The first ionization energy of the technetium (Tc) atom is 7.12 eV. Ruthenium (Ru)'s first ionization energy is 7.36 eV. For rhodium (Rh), the first ionization energy is 7.46 eV. The measured first ionization energy of palladium (Pd) is 8.34 eV. The element silver (Ag) has a first ionization energy of 7.58 eV. For cadmium (Cd), the first ionization energy is 8.99 eV.